Calculated properties

AgAl<sub>11</sub>O<sub>17</sub> in Ama2
functional: r²SCAN
energy above the convex hull: 43 meV atom⁻¹
cohesion energy: 6.24 eV/atom
density ρ: 3.67 g/cc

Ti<sub>3</sub>TaC<sub>2</sub>As<sub>2</sub> in P3m1
functional: r²SCAN
electrical resistivity at 300 K: 48.8 μΩ-cm

MnZrSe4 in C2/m
functional: HSE
computed electronic band gap: 0.00 eV

AgAlSnTe4 in I-4, at 300 K
functional: r2SCAN+rVV10
median phonon MFP for thermal transport: 59 nm
median v<sub>g</sub> of heat-carrying phonons: 1.5 km/s
τ<sub>median</sub> of heat-conducting phonons: 37 ps

W<sub>2</sub>Ru<sub>5</sub>SiB<sub>2</sub> in P4/mbm
functional: r²SCAN
real permittivity ε′ at 633 nm: 15
imaginary part of the dielectric function at 633 nm: 29

ordered Mg<sub>0.25</sub>Cd<sub>0.75</sub>Te in P-43m, electron carriers
functional: r2SCAN + SOC
600 K Seebeck coefficient when doped to 1e+18 carriers per cubic centimeter: -323 μV/K
600 K Seebeck coefficient when doped to 1e+19 carriers per cubic centimeter: -146 μV/K
600 K Seebeck coefficient when doped to 1e+20 carriers per cubic centimeter: -47 μV/K

melt-quenched amorphous ZrO<sub>2</sub>, Zr-site Al (AlZr)
functional: HSE
remark: this method missed its lab check; a learned potential made the glass
std. dev. over sites, vertical level vs. VBM, 0 → -1: 0.25 eV

RbHgRuBr<sub>6</sub> in P312
functional: r2SCAN+rVV10
bromine electric field gradient (V<sub>zz</sub>): -29.8 ×10²¹ V/m²
asymmetry parameter of the electric field gradient at Br: 0.88
modulus of the bromine nuclear quadrupole coupling e²Qq/h: 223 MHz
highest Br NQR frequency: 125 MHz

Ti<sub>2</sub>TaNbC<sub>3</sub> in Cm, superlattice, 1/1 stacking
functional: PET-OMAD-S (machine-learned potential)
bulk modulus K: 217 GPa

PdP2 in Pa-3, at 300 K
functional: r²SCAN
percentage ratio of third-order to harmonic forces under classical thermal sampling: 12
100 × τ<sub>4ph</sub>⁻¹/τ<sub>total</sub>⁻¹ for heat-carrying modes: 3
coherence contribution to lattice thermal conductivity in percent: 0.00

Rh<sub>4</sub>CoSi<sub>2</sub> in R-3m, collinear up-up-down state
functional: HLE17
total magnetic moment per atom: 0.12 μ_B/atom

Ti<sub>3</sub>Pd<sub>2</sub>In<sub>2</sub> in R-3m
functional: r²SCAN
avg. Bader vol. (Ti): 12.9 Å^3
avg. Bader vol. (Pd): 21.5 Å^3
avg. Bader vol. (In): 20.4 Å^3

CaLa2Co9 in R-3m
functional: r²SCAN
electronic DOS at the Fermi energy: 0.70 per eV per atom

Ag<sub>3</sub>SnF<sub>8</sub> in C222
functional: r²SCAN
DOS at the Fermi level (SOC included): 0.44 per eV per atom

CuGaI<sub>3</sub>Br in P1
functional: r2SCAN+rVV10
copper phonon band centre: 105 cm^-1
gallium phonon band centre: 174 cm^-1
iodine phonon band centre: 86 cm^-1
bromine phonon band centre: 107 cm^-1

SrSnOTe in Pnma, temp. 600 K
functional: r2SCAN+rVV10
phononic part of the thermal conductivity: 0.69 W/m·K
κ<sub>L</sub> (isotopically pure): 0.69 W/m·K
κ<sub>L</sub> at 100 nm grain size: 0.62 W/m·K
lattice contribution to the thermal diffusivity: 0.44 mm²/s
volumetric specific heat at constant volume: 1.57 MJ/(m³ K)
heat-capacity-weighted mean anharmonic linewidth relative to frequency (%): 6.7

PbCrF<sub>6</sub> in R-3, lattice parameters set to CaCrF<sub>6</sub> values
functional: GGA-PBEsol
min. optical phonon freq. at Γ (imag. as negative): 82.21 cm^-1

FeSi-type PdAl
functional: r2SCAN + SOC
remark: The undoped crystal's own electrons and holes change the coefficient by 10 μV/K or more up to 10²¹ per cm³ at 300 K, up to 10²¹ at 600 K and up to 10²¹ at 900 K, and the second set's often at heavier doping and lower temperature too. Those values hang on the overlap, and on giving electrons and holes the same relaxation time. HSE06 gives these bands no gap
300 K intrinsic carrier concentration: 2.1e+21 cm^-3
600 K intrinsic carrier concentration: 2.1e+21 cm^-3
900 K intrinsic carrier concentration: 2.2e+21 cm^-3

C<sub>4</sub>H<sub>10</sub>K<sub>2</sub>O<sub>12</sub>P<sub>4</sub>Zn<sub>2</sub> in P-1
functional: r2SCAN+rVV10
elastic stiffness constant C<sub>45</sub>: -1.5 GPa
elastic stiffness constant C<sub>46</sub>: -0.6 GPa
elastic stiffness constant C<sub>56</sub>: 0.1 GPa

TlInI<sub>2</sub> in Amm2
functional: r2SCAN shifted to the HSE06 gap + SOC
computed absorption edge offset above E<sub>g</sub>: 0.30 eV
direct optical absorption onset E<sub>onset</sub> at 10 μm⁻¹: 2.38 eV
direct optical absorption coefficient α at λ = 589 nm: 3.7 per μm
maximum theoretical PV efficiency for a 0.5-micrometer-thick absorber (direct absorption only): 22.1 %

Ca<sub>5</sub>TaN<sub>5</sub> in Pbcm, temp. 600 K
functional: r²SCAN
percentage ratio of third-order to harmonic forces under classical thermal sampling: 20
100 × τ<sub>4ph</sub>⁻¹/τ<sub>total</sub>⁻¹ for heat-carrying modes: 8
coherence contribution to lattice thermal conductivity in percent: 30

NiIrSi in F-43m
functional: r²SCAN
formation energy: -0.58 eV/atom

CoRu<sub>5</sub>Ga<sub>6</sub> in Immm
functional: r²SCAN
4p orbital population per Ga atom (occupied states): 2.0
occupied Ga 4p band centre relative to E<sub>F</sub>: -4.05 eV

FePt2Cu in P4/mmm
functional: LDA (VWN)
computed electronic band gap: 0.00 eV

IrPdCuGa in F-43m, biaxial ε<sub>∥</sub> = -2%, (001) plane
functional: GGA-PBEsol
min. optical phonon freq. at Γ (imag. as negative): 134.8 cm^-1

La3BO3N2 in Pnma
functional: r²SCAN
electron effective mass along b: 0.50 m_e
electron m* (∥ a): 0.70 m_e
electron effective mass m<sub>e</sub>* along the c direction: 0.90 m_e

AcSeCl in Pnma
functional: r2SCAN+rVV10
computed electronic band gap: 2.07 eV

LaAgZnAl<sub>2</sub> in I-4m2
functional: r²SCAN
lanthanum electric field gradient (V<sub>zz</sub>): 4.86 ×10²¹ V/m²
asymmetry parameter of the electric field gradient at La: 0.00
modulus of the lanthanum nuclear quadrupole coupling e²Qq/h: 24.2 MHz
highest La NQR frequency: 5.19 MHz
silver electric field gradient (V<sub>zz</sub>): -4.02 ×10²¹ V/m²
asymmetry parameter of the electric field gradient at Ag: 0.00

HfTi<sub>2</sub>NiIr<sub>2</sub>Al<sub>3</sub> in Amm2
functional: r²SCAN
ε<sub>2</sub> at 3 eV excluding the intraband (Drude) term: 21
ε<sub>2</sub> at 5 eV excluding the intraband (Drude) term: 9.9

A15 Nb3Pb in Pm-3n
functional: HSE
formation energy: -0.01 eV/atom
measured: formation enthalpy = -41.6 kJ/mol (high-temperature direct synthesis calorimetry)

I4/mcm Hf2Si(001) on P21/m TiS3(10-1)
functional: r2SCAN+rVV10 with HSE06 band edges
remark: this method failed a lab check: a barrier's change between two metals on one substrate
n-type barrier height: 0.273 eV
p-type barrier height: 0.813 eV

KGeBrF2 in P21/m
functional: r2SCAN+rVV10
shortest Ge–F bond length: 1.83 Å
shortest Ge–Br bond length: 2.59 Å
shortest K–F bond length: 2.66 Å